First-principles data

r2SCAN+rVV10 with HSE06 band edges gives F-43m CdSe(100) on Fdd2 Ba3P4(110) a valence offset (film less substrate) of -1.03 eV and a conduction offset (film less substrate) of -0.709 eV.

r2SCAN+rVV10 predicts that CsTl6Bi2 (space group P4/mmm) has a reflectance (450 nm) of 62 %, a reflectance (550 nm) of 62 %, a reflectance (633 nm) of 58 % and a reflectance (650 nm) of 57 %.

r2SCAN meta-GGA gives Ba4PtGa3 (space group Pmm2) a plasma energy (a) of 3.1 eV, a plasma energy (b) of 2.3 eV and a plasma energy (c) of 1.6 eV.

r2SCAN+rVV10 predicts that I4/mcm Co2B(101) on R-3m PdCoO2(0001) has a work of separation of 5.10 J/m², a shortest distance across of 2.10 Å and a contact potential of 0.01 eV.

GW (G0W0 from HSE06) gives PbSnTe2 (space group P4/mmm) a quasiparticle weight at valence top of 0.76 and a quasiparticle weight at conduction bottom of 0.77.

r2SCAN+rVV10 gives W2MoSe2S4 (space group P3m1) an energy above hull of 20 meV/atom, a cohesive energy of 5.34 eV/atom, a density of 7.10 g/cm³ and a formation energy with spin-orbit coupling of -0.825 eV/atom.

r2SCAN meta-GGA predicts that LaMg6Ga2 (space group P4/mmm) has a formation energy of -0.3 eV/atom.

r2SCAN meta-GGA predicts that K4Si2(OH)F11 (space group P212121) has a bulk modulus of 23 GPa.

r2SCAN meta-GGA predicts that Ca2Pt4Ga3Sn (space group P-4m2) has a states at the Fermi level of 0.44 per eV per atom.

r2SCAN+U predicts that orthorhombic neodymium chromite has a volume of 12 Å³/atom. In the lab, NdCrO3 (Pnma) shows a volume of 11.33 Å³/atom (diffraction).

HSE06 hybrid DFT gives Mg3Al4O9 (space group P-1) a formation energy of -3.0 eV/atom.

MS1 gives Ba2Cu2MnO2Se2 (space group I4/mmm) a magnetic moment of 0.5 μB/atom.

HSEsol predicts that a free-standing 2D crystal of scandium(III) sulfide has a calculated widest gap near the Fermi level of 2.943 eV and a calculated gap between filled and empty levels of 2.943 eV.

SCAN gives ordered In0.5Ga0.25Al0.25Sb (space group I-4) (remark: doubtful: the gap is so narrow that the bands may be inverted) an electron effective mass of 0.01 m_e.

DFT (PBEsol) gives ordered Mg0.75Zn0.25Se0.25Te0.75 (space group Cm) (+1.5% biaxial strain in the (100) plane, other dimensions held) a calculated smallest direct gap of 1.487 eV.

r2SCAN+U gives BaMnMoO6 (space group P312) a mean Bader charge (Ba) of 1.72 e, a mean Bader charge (Mn) of 2.01 e, a mean Bader charge (Mo) of 2.91 e and a mean Bader charge (O) of -1.11 e.

r2SCAN meta-GGA gives CsAgSiF6 (space group P312) a density of 3.71 g/cm³.

r2SCAN shifted to the HSE06 gap + SOC predicts that NaPbClF2 (space group Cmcm) has a refractive index at 589 nm (along a) of 1.88, a refractive index at 589 nm (along b) of 1.82 and a refractive index at 589 nm (along c) of 1.87.

r2SCAN+rVV10 gives Cs2CeIn2As4 (space group C2/m) a quadrupole coupling size (In) of 94.5 MHz and a highest NQR line (In) of 15.0 MHz.

r2SCAN shifted to the HSE06 gap predicts that ordered Hg0.25Zn0.75S (space group Pmn2_1) has a calculated onset above band gap of 0.06 eV, an onset of direct absorption at 10 per μm of 3.63 eV, a direct absorption at 589 nm of 0.00 per μm and an efficiency of an ideal solar cell 0.5 μm thick by direct absorption of 12.7 %.

HSE06 hybrid DFT gives a ZnInAlO4(010) slab (space group Cmcm) (top layer 2 O, then Zn, from the bulk band edges) a surface electron affinity of 5.4 eV.

r2SCAN+rVV10 gives Cs2LaCeS4 (space group P2/m) an electron density of states mass of 0.94 m_e, an effective density of conduction states at 300 K of 2.3e+19 per cm³, a distance to the next conduction band of its spin of 0.00 eV, a distance to the conduction bottom of the other spin of 0.05 eV, a hole density of states mass of 14 m_e and an effective density of valence states at 300 K of 1.4e+21 per cm³.

r2SCAN meta-GGA predicts that MgIn4Sn5 (space group P4/mmm) has a nearest neighbours (Sn–Sn) of 3.06 Å, a nearest neighbours (Mg–In) of 3.12 Å and a nearest neighbours (In–In) of 3.24 Å.

r2SCAN meta-GGA gives Sc2WCo5B2 (space group P4/mbm) a states at Fermi level with spin-orbit coupling of 0.35 per eV per atom and a cohesive energy with spin-orbit coupling of 5.46 eV/atom.